DFT results

Ir5Co in C2/m, no. 12, spins parallel
functional: DFT (PBEsol)
net spin moment: 0.14 μB/atom

Ge2SeS in R3m
functional: r2SCAN+rVV10
m*_DOS (electrons): 1.2 m_0
effective density of states at the conduction band edge at 300 K: 3.5e+19 cm^-3
energy of the next conduction band above the lowest one: 1.12 eV
hole effective mass mh*: 0.48 m_0
density of states effective mass of holes: 1.4 m_0
effective density of states in the valence band at 300 K: 4.2e+19 cm^-3

Fe2VS3 in P2_1/m, no. 11
functional: r2SCAN+rVV10
net spin moment: 0.00 μB/atom

EuSiF6 in R-3m, no. 166
functional: r2SCAN meta-GGA
number of electrons in occupied 5d states per Eu atom: 0.5
Eu 5d-band center vs. VBM (occupied states): -8.95 eV
number of electrons in occupied 4f states per Eu atom: 7.0
Eu 4f-band center vs. VBM (occupied states): -0.06 eV
number of electrons in occupied 3p states per Si atom: 0.6
Si 3p-band center vs. VBM (occupied states): -10.62 eV

Bi2FeO6 in P312, no. 149, double counting: following, bands: pbesol, kelvin: 600, wavelength: 633
functional: PBEsol+DMFT at 600 K with no U on the anions
paramagnetic-phase gap from DMFT optics: 0.0 eV
R(633 nm) from DMFT: 23 %
α_DMFT(λ = 633 nm): 17.8 per μm
DMFT optical conductivity integrated up to 0.5 eV, normalized to the band-structure value: 53 %
solar absorptance αs of the smooth metallic surface (DMFT): 74 %
DMFT luminous transmittance of a 10 nm thick metallic film: 61 %

BeCu2GeS4 in C2, no. 5
functional: HSE06 hybrid DFT
onset of the high-absorption region (α ≥ 10/μm): 3.138 eV
R(589 nm): 20.45 %
n(589 nm): 2.651
extinction coefficient at 589 nm: 0.000
n(193 nm): 2.870
extinction coefficient at 193 nm: 1.392

tetragonal terbium phosphate
functional: r2SCAN meta-GGA
vibrational contribution to the free energy at 50 K: 89 meV/atom
vibrational contribution to the free energy at 100 K: 88 meV/atom
vibrational contribution to the free energy at 200 K: 80 meV/atom
vibrational contribution to the free energy at 298 K: 66 meV/atom
vibrational contribution to the free energy at 600 K: -8 meV/atom
vibrational contribution to the free energy at 1000 K: -158 meV/atom

rhenium ditelluride in P-1, no. 2
functional: r2SCAN+rVV10
elastic stiffness constant C24: 0.5 GPa
elastic stiffness constant C25: -0.4 GPa
elastic stiffness constant C26: -3.9 GPa
elastic stiffness constant C34: 0.0 GPa
elastic stiffness constant C35: -0.3 GPa
elastic stiffness constant C36: -0.2 GPa

Fe2Co in P-3m1
functional: HSE06 hybrid DFT
density of states within about 0.2 eV of the Fermi energy: 0.301 states/eV per atom
near-EF spin polarization: -31.66 %
largest single-site spin moment (m_max): 2.994 Bohr magnetons

Ag4AuSe2 in Cc, no. 9
functional: r2SCAN meta-GGA
Bader partial charge averaged over Ag sites: 0.30 e
Bader partial charge averaged over Au sites: -0.25 e
Bader partial charge averaged over Se sites: -0.48 e

InVO4 in Cmmm
functional: r2SCAN meta-GGA
atomic volume: 11.2 Å^3/atom
measured: InVO4 (Cmcm): volume 13.53 Å³/atom (diffraction)

Rh4PdZn5 in P4/mmm, no. 123
functional: r2SCAN meta-GGA
elastic stiffness constant C11: 258 GPa
elastic stiffness constant C12: 154 GPa
elastic stiffness constant C13: 153 GPa
elastic stiffness constant C33: 258 GPa
elastic stiffness constant C44: 106 GPa
elastic stiffness constant C66: 109 GPa

Tl2Cr3Te6 in C2/m, no. 12
functional: HSE06 hybrid DFT
calculated bandgap: 0.00 eV

TlAgLaCl5 in C2/c, no. 15
functional: r2SCAN+rVV10
average Bader volume per Tl atom: 31.2 Å^3
average Bader volume per Ag atom: 22.8 Å^3
average Bader volume per La atom: 20.8 Å^3
average Bader volume per Cl atom: 32.8 Å^3

NaLaSSe in R3m
functional: r2SCAN meta-GGA
calculated minimum direct energy gap: 3.180 eV

Y2MnRh3 in R-3m, no. 166
functional: r2SCAN meta-GGA
minimum Mn–Rh interatomic distance: 2.57 Å
minimum Y–Rh interatomic distance: 2.94 Å

two-layer pseudowollastonite (CaSiO3) in C2/c
functional: r2SCAN meta-GGA
wavenumber of the most intense infrared band: 1062 1/cm
IR intensity of the most intense mode: 737 km/mol
infrared intensity sum: 3221 km/mol
maximum polar-mode LO frequency ωLO: 1171 1/cm

RhZn3 in I4/mmm, no. 139
functional: r2SCAN meta-GGA
average Bader volume per Rh atom: 17.4 Å^3
average Bader volume per Zn atom: 12.1 Å^3

silicon diselenide in I4/mcm, no. 140
functional: r2SCAN+rVV10 and r2SCAN
average LO phonon energy: 50 meV

LaCu2O4 in I4_1/a, no. 88
functional: MACE-MPA-0 (machine-learned potential)
E_form: -1.80 eV atom⁻¹

Cs2KSn2Cl7 in I4/mmm, no. 139
functional: r2SCAN+rVV10
main component Vzz of the EFG tensor at Cs: -3.81 ×10²¹ V/m²
electric field gradient asymmetry η at the cesium nucleus: 0.00
absolute value of eQV_zz/h at the cesium nucleus: 0.316 MHz
frequency of the uppermost Cs NQR line: 0.068 MHz
main component Vzz of the EFG tensor at K: 0.199 ×10²¹ V/m²
electric field gradient asymmetry η at the potassium nucleus: 0.00

Sc3S4 in I4/mmm, no. 139, +0.8% biaxial strain in the (100) plane
functional: BEEF-vdW
density of states within about 0.2 eV of the Fermi energy: 0.308 states/eV per atom
E_strained − E_unstrained: 1.406 meV/atom
mean in-plane normal stress in the tension-positive convention: 1.507 GPa

CeTi2O6 in C2/c, no. 15, negative charge carriers (e⁻)
functional: HSE06+SOC
remark: The electrons are so heavy that they may hop rather than move in bands, which the calculation assumes
absolute Seebeck coefficient S(T = 300 K) at doping level N = 1e+18 cm⁻³: -900 μV/K
absolute Seebeck coefficient S(T = 300 K) at doping level N = 1e+19 cm⁻³: -701 μV/K
absolute Seebeck coefficient S(T = 300 K) at doping level N = 1e+20 cm⁻³: -503 μV/K
absolute Seebeck coefficient S(T = 300 K) at doping level N = 1e+21 cm⁻³: -305 μV/K

RhAl6 in Cmcm, no. 63
functional: r2SCAN meta-GGA
electronic density of states at the Fermi level N(EF): 0.35 per eV per atom